First-principles data

Na3Ca2BiO6 in Fddd by r2SCAN → max. phonon frequency 561 cm-1, highest zone-centre LO frequency 561 cm-1, phonon band centre 289 cm-1, Debye characteristic temperature from the first moment of the phonon spectrum 554 K, width of the largest phonon bandgap 15 cm-1, zero-point energy 53.7 meV atom⁻¹
Rb4K3Au3O2 in Immm by r2SCAN → max. phonon frequency 303 cm-1, phonon band centre 96 cm-1, Debye characteristic temperature from the first moment of the phonon spectrum 185 K, width of the largest phonon bandgap 27 cm-1, zero-point energy 17.9 meV atom⁻¹, cv at 298 K 0.269 J/(g K)
LiCeO2 in P21/c, No. 14 by r2SCAN+U → max. phonon frequency 643 cm-1, highest zone-centre LO frequency 643 cm-1, phonon band centre 306 cm-1, Debye characteristic temperature from the first moment of the phonon spectrum 586 K, width of the largest phonon bandgap 17 cm-1, zero-point energy 56.8 meV atom⁻¹
WTe2 in P-6m2, No. 187 by r2SCAN+rVV10 → max. phonon frequency 248 cm-1, phonon band centre 145 cm-1, Debye characteristic temperature from the first moment of the phonon spectrum 278 K, width of the largest phonon bandgap 20 cm-1, zero-point energy 26.9 meV atom⁻¹, cv at 298 K 0.163 J/(g K) [measured: WTe2 (Pmn21): Debye temperature 134 K (from the heat capacity)]
Cu3AsSe4 in I-42m by r2SCAN → max. phonon frequency 231 cm-1, phonon band centre 142 cm-1, Debye characteristic temperature from the first moment of the phonon spectrum 273 K, width of the largest phonon bandgap 0 cm-1, zero-point energy 26.4 meV atom⁻¹, cv at 298 K 0.328 J/(g K) [measured: Debye temperature 169 K (300 K)]
Ba2TiVS6 in P-3m1, No. 164 by r2SCAN (remark: has imaginary modes; may be too low, without LO-TO splitting) → max. phonon frequency 395 cm-1
CdAs2 in Pna21, No. 33 by r2SCAN+rVV10 → max. phonon frequency 266 cm-1, highest zone-centre LO frequency 266 cm-1, phonon band centre 149 cm-1, Debye characteristic temperature from the first moment of the phonon spectrum 286 K, width of the largest phonon bandgap 18 cm-1, zero-point energy 27.7 meV atom⁻¹
MgFeInO4 in Imma, No. 74 by r2SCAN+U → max. phonon frequency 685 cm-1, phonon band centre 359 cm-1, Debye characteristic temperature from the first moment of the phonon spectrum 688 K, width of the largest phonon bandgap 0 cm-1, zero-point energy 66.7 meV atom⁻¹, cv at 298 K 0.518 J/(g K)
LiNdTi2O6 in Pmc21, No. 26 by r2SCAN → max. phonon frequency 874 cm-1, highest zone-centre LO frequency 872 cm-1, phonon band centre 365 cm-1, Debye characteristic temperature from the first moment of the phonon spectrum 699 K, width of the largest phonon bandgap 0 cm-1, zero-point energy 67.8 meV atom⁻¹
K2WO4 in C2/m, No. 12 by r2SCAN → max. phonon frequency 943 cm-1
PdAs2 in C2/c, No. 15 by r2SCAN → max. phonon frequency 283 cm-1, phonon band centre 179 cm-1, Debye characteristic temperature from the first moment of the phonon spectrum 344 K, width of the largest phonon bandgap 0 cm-1, zero-point energy 33.4 meV atom⁻¹, cv at 298 K 0.272 J/(g K)
Ge2B2O5 in P1, No. 1 by r2SCAN → max. phonon frequency 1418 cm-1, highest zone-centre LO frequency 1418 cm-1, phonon band centre 522 cm-1, Debye characteristic temperature from the first moment of the phonon spectrum 1001 K, width of the largest phonon bandgap 130 cm-1, zero-point energy 97.1 meV atom⁻¹
BaHf2F11 in Ibam, No. 72 by r2SCAN (remark: has imaginary modes; may be too low, without LO-TO splitting) → max. phonon frequency 603 cm-1
CaMoF6 in R-3, No. 148 by r2SCAN+U → max. phonon frequency 667 cm-1, highest zone-centre LO frequency 667 cm-1, phonon band centre 253 cm-1, Debye characteristic temperature from the first moment of the phonon spectrum 486 K, width of the largest phonon bandgap 39 cm-1, zero-point energy 47.1 meV atom⁻¹
spiroffite (Mn2Te3O8) by r2SCAN+U → max. phonon frequency 764 cm-1, highest zone-centre LO frequency 764 cm-1, phonon band centre 324 cm-1, Debye characteristic temperature from the first moment of the phonon spectrum 622 K, width of the largest phonon bandgap 15 cm-1, zero-point energy 60.3 meV atom⁻¹
ordered Mg0.25Cd0.5Zn0.25O in Imma, No. 74 by r2SCAN → max. phonon frequency 540 cm-1, highest zone-centre LO frequency 540 cm-1, phonon band centre 271 cm-1, Debye characteristic temperature from the first moment of the phonon spectrum 520 K, width of the largest phonon bandgap 0 cm-1, zero-point energy 50.4 meV atom⁻¹